Calculated properties

crystal, space group, case, method, remark, calculated energy gap [eV], measured
B4Nb3Ta, Pm-3m, +1.6% [110] uniaxial strain, HSE06, -, 0.00, -
Nb2PdTe6, C2/m, -, HSE06, -, 0.00, -
PbTe4Zn3, R3m, -, PBEsol, -, 0.55, -
BFeW, Pnma, -, r2SCAN, -, 0.00, -
Cd2STe, P-4m2, +3.6% uniaxial strain along [100], B3LYP, -, 1.52, -
B2BeO4, P21/c, -, DD-r2SCANH, -, 12.25, -
CaGa2Ge2, P-3m1, -, HSE06, -, 0.00, -
IrV5W2, I4/mmm, -, r2SCAN, -, 0.00, -
Cu2YZn, Pnma, "(100) surface plane, 10.2 Å thin film", HSE12+SOC, -, 0.00, -
HgLiNbPt, F-43m, -, LC-ωPBE, -, 5.14, -
GeScTa6, P-1, -, r2SCAN, -, 0.00, -
Ca2HfTiAs4, P2/m, -, HSE06, -, 0.00, -
Li2PtS2, Cmc21, -, r2SCAN, -, 1.25, -
Co3In3Tl4, Im-3m, -, r2SCAN, -, 0.00, -
Al3Ca3IrSi2, P-62m, -, r2SCAN, -, 0.00, -
Ag2I4Pb, C2/m, -, DD-RSH-CAM, -, 3.68, -
CsK2O4Os, I-4m2, "(100) surface plane, 12.8 Å thin film", HSE06, -, 1.08, -
Ba2Zn3As2O2, I4/mmm, -, HSE06, -, 1.07, -
Ag7CsS4, P4/n, -, HSE06, -, 1.35, -
gadolinium metaborate, R-3c, -, HSE06, -, 6.01, -
NaSm(SeO3)(SeO4), P21/c, -, HSE06, 4f levels left out, 5.42, -
Rb2NbO3F, I4mm, -, LDA, -, 1.58, -
TiSi2-type titanium digermanide, -, -, rev-vdW-DF2, -, 0.00, "band gap = 0 eV (metallic, no gap)"
Al5N2P3, R3m, "-2.4% strain along [11-20], no Poisson relaxation", r2SCAN, doubtful: the gap is so narrow that the bands may be crossed or inverted, 0.07, -
beta-CdO4U, -, +2.4% [001] uniaxial strain, WC, -, 1.98, -
cadmium nitride, C2/m, -, optB88-vdW, -, 0.00, -
CsCeCdSe3, Cmcm, -, PBE0, -, 3.76, band gap = 2.4 eV (orthorhombic)
AlInPdRu, F-43m, -, HISS+SOC, -, 0.00, -
Si2CGe, Pmm2, -, r2SCAN, -, 0.00, -
CMgSc2Si, P4/mmm, -, HSE06, -, 0.00, -
wurtzite InAs, P63mc, -3% biaxial strain in the (0001) plane, LDA, -, 0.00, "InAs (wurtzite, P63mc): band gap = 0.44 eV (nanostructure, 300 K, polarized photocurrent spectroscopy)"
K3PS4, Pnma, -, HSE06, -, 4.09, -